Simulation summary

At the r2SCAN level, La3Y2Ga3O12 (Ia-3d) (remark: without LO-TO splitting) shows a highest optical phonon frequency at Γ of 685 cm^-1.
According to r2SCAN, LiAsF6 (R-3) (remark: without LO-TO splitting) has a highest optical phonon frequency at Γ of 684 cm^-1. Measurements on it find a highest zone-centre phonon of 712 cm⁻¹ (powder, infrared absorption).
According to r2SCAN, C6 Co1 Cs2 K1 N6 (P21/c, no. 14) (remark: without LO-TO splitting) has a highest optical phonon frequency at Γ of 2208 cm^-1.
At the r2SCAN level, Ba1 Hg1 O2 (R-3m, no. 166) (remark: without LO-TO splitting) shows a highest optical phonon frequency at Γ of 643 cm^-1.